DFT results

[r2SCAN+rVV10] AgBiSnS3 (P21/m, no. 11) (remark: without LO-TO splitting): highest zone-center phonon = 279 cm⁻¹
[DFT (r2SCAN)] VWMo6 (Cmmm) (remark: metallic, and in good metals electrons carry most of the heat): bulk over shear modulus = 2.21, longitudinal sound speed = 6.29 km/s, transverse sound speed = 3.34 km/s, mean sound speed = 3.74 km/s, Debye temperature = 447 K, minimum lattice thermal conductivity = 1.2 W/(m K)
[DFT (r2SCAN)] WPd4Au (Pmmm, no. 47): field gradient Vzz (W) = 7.33 ×10²¹ V/m²
[vdW-DF-cx] NbTaAl6 (C2/m) (remark: doubtful: it includes the strain energy of another functional's geometry): formation energy = -0.36 eV per atom
[DFT-PBEsol] Nb2Pt3 (Immm): bulk modulus = 260 GPa
[r2SCAN+rVV10] Sr3Y3MgSe8 (R-3m, no. 166): colour CIELAB (L*) = 47, colour CIELAB (a*) = -1, colour CIELAB (b*) = -7, colour CIELAB (C*) = 7
[DFT (r2SCAN)] BaPt2As2 (C2/m): reflectance (450 nm) = 42 %, reflectance (550 nm) = 41 %, reflectance (633 nm) = 43 %, reflectance (650 nm) = 44 %
[hybrid DFT (HSE06)] ZnHfTa2O8 (P2): magnetic moment = 0.00 μB per atom
[DFT-PBEsol] MnAu3 (I4/mmm, no. 139): formation energy = -0.04 eV per atom
[r2SCAN with HSE06 band edges] CdGaPS (R3m), interstitial H, in the growth that favours it most: formation energy with Fermi level at valence band top (charge +1) = 0.37 eV, formation energy with Fermi level at valence band top (charge -1) = 3.67 eV
[r2SCAN+rVV10] LaBi3S6 (P21/m, no. 11), 600 K: median speed (heat carriers along the worst direction) = 0.95 km/s, median lifetime (heat carriers along the worst direction) = 9.5 ps
[DFT (r2SCAN)] Li2Pd (Fm-3m, no. 225): volume = 17.6 Å³ per atom; vs measured: Li2Pd (P6/mmm): volume 14.02 Å³/atom (diffraction)
[r2SCAN+rVV10] CsAgAsSe3 (C2/m, no. 12): field gradient Vzz (As) = -1.97 ×10²¹ V/m², field gradient's asymmetry (As) = 0.09, quadrupole coupling size (As) = 14.8 MHz, highest NQR line (As) = 7.40 MHz
[r2SCAN+U] Ba2LaWO6 (P21/c): shear modulus = 43.6 GPa, Young's modulus = 118 GPa, Poisson ratio = 0.35, density = 7.17 g/cm³, hydrostatic bulk modulus = 128 GPa, universal anisotropy index = 0.70
[r2SCAN with HSE06's shift] amorphous germanium-antimony-tellurium-selenium (49 at.% Ge, 7 at.% Sb, 22 at.% Te and 22 at.% Se) (remark: a learned potential made the glass): refractive index at 1550 nm = 4.295
[hybrid DFT (HSE06)] BN (boron nitride) (F-43m, no. 216), N vacancy (V_N) (remark: v_N can rearrange into a lower defect): net spin moment (charge +3) = 0 μB, net spin moment (charge +2) = 1 μB, net spin moment (charge +1) = 0 μB, net spin moment (charge 0) = 1 μB, net spin moment (charge -1) = 0 μB
[DFT (r2SCAN)] KNaTlPO4 (I-4, no. 82): formation energy = -2.14 eV per atom
[DFT (r2SCAN)] NaLi3Ge2 (Pnma, no. 62): mean interband ε2 from 800 to 2500 nm = 7.9
[DFT (r2SCAN)] Ta2NbMo5 (I4/mmm, no. 139) (remark: metallic, and in good metals electrons carry most of the heat): electronic thermal conductivity by Wiedemann Franz at 300 K = 160 W/(m K), bulk over shear modulus = 2.48, longitudinal sound speed = 5.65 km/s, transverse sound speed = 2.89 km/s, mean sound speed = 3.24 km/s, Debye temperature = 380 K, minimum lattice thermal conductivity = 0.99 W/(m K)
[DFT (r2SCAN)] SiC (R-3m): formation energy = -0.22 eV per atom; vs measured: SiC (β, cubic, F-43m): formation enthalpy -0.338 eV/atom (298 K)
[hybrid DFT (HSE06)] C12H12Br2CdN2O2 (P-1, no. 2), O-site F (F_O): transition level above valence band (+1/0) = 2.06 eV, transition level below conduction band (+1/0) = 1.42 eV, transition level above valence band (0/-1) = 2.10 eV, transition level below conduction band (0/-1) = 1.37 eV
[r2SCAN+rVV10] MgGa2Se4 (magnesium gallium selenide) (I-42m, no. 121): mean Bader charge (Mg) = 1.64 e, mean Bader charge (Ga) = 1.09 e, mean Bader charge (Se) = -0.95 e
[hybrid DFT (HSE06)] amorphous LaAlO3, F on O's site, mean over sites, Fermi level at the valence band's top, against F2 molecules and O2 molecules (remark: this method failed its lab check; a learned potential made the glass; the carrier often lies away from the defect): formation energy (charge 0) = 1.04 eV, formation energy (charge -1) = 5.47 eV
[r2SCAN+rVV10 shifted to the HSE06 gap] Na2PaSnTe4 (P2/m, no. 10): refractive index at long wavelengths = 3.16, electronic permittivity = 10.0, refractive index at 589 nm = 2.90, birefringence at long wavelengths = 1.145, birefringence at 589 nm = 1.049, onset of direct absorption at 1 per μm = 1.17 eV
[r2SCAN+U] ZnFeF5 (P-1, no. 2): formation energy = -2.57 eV per atom
[hybrid DFT (HSE06)] Ni2Fe3Cr(PO4)6 (R3, no. 146): sizes of the largest moments within atomic spheres (Fe) = 4.04 μB, sizes of the largest moments within atomic spheres (Ni) = 1.77 μB, sizes of the largest moments within atomic spheres (Cr) = 1.38 μB
[DFT (r2SCAN)] Cs3GdSb2O6 (P-3m1) (remark: without LO-TO splitting): highest zone-center phonon = 749 cm⁻¹
[r2SCAN+rVV10] Sr8AsP3Cl4 (R-3m): electrons per atom (filled shells, Cl 3p) = 5.8, band centre from the valence band top (filled shells, Cl 3p) = -5.03 eV
[DFT (r2SCAN)] Ag3TiF8 (C222, no. 21) (remark: elastically unstable): density = 4.21 g/cm³
[DFT (r2SCAN)] VRh (Cmmm, no. 65), neutral vanadium vacancy (Vac_V), at the V-rich extreme: unrelaxed formation energy = 2.51 eV, change of net moment = 2.9 μB
[DFT (r2SCAN)] Ca2IrCu3Ga4 (P-4m2): nearest neighbours (Cu–Ga) = 2.45 Å, nearest neighbours (Ir–Ga) = 2.47 Å, nearest neighbours (Ca–Cu) = 3.08 Å
[DFT (r2SCAN)] HfTiOS (R3m, no. 160): density = 8.577 g/cm³, mean distance to the nearest neighbour = 2.316 Å, lattice constant a = 3.169 Å, lattice constant c = 18.33 Å, mean distance from the O site to its 6 nearest neighbours = 2.288 Å